Reported measurements

composition	volume of the unit cell (measured)
Yb2CdS4 (Fd-3m, 56 atoms per cell, diffraction)	1357 Å³, or 24.24 Å³ per atom
TlBa2CuO5 (1201, P4/mmm, Z = 1)	141.4 Å³, or 15.71 Å³ per atom
NaMnIO6 (P312, Z = 1, X-ray powder diffraction)	110 Å³, or 12.22 Å³ per atom
Sr (fcc, Fm-3m, 4 atoms per cell)	227 Å³, or 56.75 Å³ per atom